First-principles data

We ran HSE06+D3 on demicheleite-(Br) (BiSBr) (Pnma) and found that its theoretical band gap is 2.63 eV. As measured, it has a band gap of 1.95 eV (experimental value quoted from Springer Materials).

We ran G0W0 with spin-orbit coupling on SrWN3 (strontium tungsten nitride) (C2/c) and found that its theoretical band gap is 2.40 eV.